Formula  Space group  Case  Method  Remark  ω<sub>max</sub>(Γ) [1/cm]  experimental value
Ca2Co4B4ON  Cmmm  -  HSE06 hybrid DFT  without LO-TO splitting  1149  -
orthorhombic potassium permanganate  No. 62  -  r2SCAN meta-GGA  has imaginary modes; without LO-TO splitting  1028  highest zone-centre phonon 918 cm⁻¹ (Raman)
CuGdOSe  P4/nmm  +2.25% uniaxial strain along [100], other dimensions held  MACE-MPA-0 (machine-learned potential)  without LO-TO splitting  461  -
AlB<sub>4</sub>N<sub>5</sub>  R3m  -  r2SCAN meta-GGA  without LO-TO splitting  1266  -